DFT results

Formula	Symmetry	System	Theory	Remark	Result	measured
Rb2Mn3S4	Cm	-	HSE	-	HSE06 band gap 2.84 eV	-
cubic perovskite RbPbF3	-	-	r²SCAN	-	density ρ 5.25 g/cm3; decomposition energy (negative if stable) 66 meV/atom; cohesive energy (E_coh) 3.86 eV per atom	-
Li2PtN	P6/mmm	-	r2SCAN+rVV10	-	formation energy from the elements -0.37 eV per atom	-
CsNaP3	Fmmm	-	HSEsol	-	computed minimum direct band gap 1.33 eV; density ρ 3.20 g/cm3	-
(11-20) CdSiN2 surface	R3m	9.4 Å thick layer	WC	-	surface IP 4.91 eV	-
ordered Hf0.5Zr0.25Ti0.25O2	Pm	-	GGA-PBE	-	computed widest gap in the density of states around E_F 2.990 eV; computed gap between the highest occupied and lowest unoccupied levels 2.990 eV	-
LaZnSb2	P4/nmm	-	r²SCAN	-	density ρ 6.98 g/cm3; decomposition energy (negative if stable) 69 meV/atom; cohesive energy (E_coh) 3.38 eV per atom; total DOS at the Fermi energy 0.37 per eV per atom	-
TiIrAl	I4mm	-	GGA-PBEsol	-	min. optical phonon freq. at Γ (imag. as negative) 185.7 cm^-1; ρ_ab (phonon-limited, 300 K) 55.19 μΩ-cm; c-axis electron-phonon resistivity at 300 K 35.28 μΩ-cm; λ_e-ph 0.467; electron mean free path λ (300 K) 3.902 nm	-
Hg2STe	P3m1	-	PBE0	-	computed electronic band gap 0.00 eV	-
KCu3S2	P63/mmc	-	HSE	-	net magnetization 0.00 Bohr magnetons per atom	-
WFe2B3	Cmcm	-	SevenNet-l3i5 (machine-learned potential)	-	min. optical phonon freq. at Γ (imag. as negative) 93.97 cm^-1	-
LiAuS2	P-1	-	r²SCAN	-	computed electronic band gap 0.35 eV	-
TiMnB	P-62m	-	r²SCAN	-	mean atomic volume 10.9 Å3/atom	-
AuGa	Pnma	-	r²SCAN	-	mean absorption cross section per unit volume of a small sphere in water at wavelengths from 700 to 1350 nm 2.9 μm² per μm³; mean absorption cross section per unit volume of a small sphere in water at wavelengths from 400 to 700 nm 9.2 μm² per μm³	-
Hf2ZrCN2	P3m1	-	GGA-PBEsol	-	C33 460.9 GPa; C44 203.6 GPa; orientationally averaged unscreened plasma frequency 6.980 eV; Drude plasma frequency for light polarized in the basal plane 7.193 eV; Drude ħω_p (c-axis component) 6.533 eV; (ρλ)_avg over directions 9.183 10⁻¹⁶ Ω m²	-
NaMnInS3	P21	-	r²SCAN	-	density ρ 3.19 g/cm3; decomposition energy (negative if stable) 43 meV/atom; cohesive energy (E_coh) 3.66 eV per atom	-
TaRuZn	I4mm	-	a learned potential, which relaxed it where DFT didn't	-	volume after relaxation with a machine-learning potential only 15.04 Å3/atom; E_form (relaxed and evaluated with an ML potential) -0.179 eV per atom; MLIP hull distance at the MLIP-optimized geometry 153 meV/atom	-
Lu6Cu2Sn	Immm	-	r²SCAN	-	density ρ 9.90 g/cm3; decomposition energy (negative if stable) 33 meV/atom; cohesive energy (E_coh) 4.43 eV per atom; total DOS at the Fermi energy 0.55 per eV per atom	-
delafossite AgCoO2	R-3m	-	r²SCAN	-	density ρ 7.59 g/cm3; decomposition energy (negative if stable) -112 meV/atom; cohesive energy (E_coh) 4.32 eV per atom	-
YCd2	I4/mmm	-	r²SCAN	-	mean atomic volume 23.9 Å3/atom	YCd2 (P-3m1): volume 24.09 Å³/atom (diffraction)
Hf2VN3	I4/mmm	-	GGA-PBEsol	-	average DOS within approximately ±0.2 eV of the Fermi level 0.495 states/eV per atom; degree of spin polarisation around E_F 26.80 %; highest spin magnetic moment among all atomic sites 0.821 μB	-
H2SeO4	P212121	under uniaxial strain of -0.5% in the [010] direction	rev-vdW-DF2	doubtful	orientationally averaged effective hole mass (harmonic average) 4.990 m0	-
LaFe2AsF4	C2/m	-	r2SCAN+U	-	mean atomic volume 19.2 Å3/atom	-
SrGa2Se4	Cccm	-	HSE06@PBE	-	computed widest gap in the density of states around E_F 2.733 eV; computed gap between the highest occupied and lowest unoccupied levels 2.733 eV	-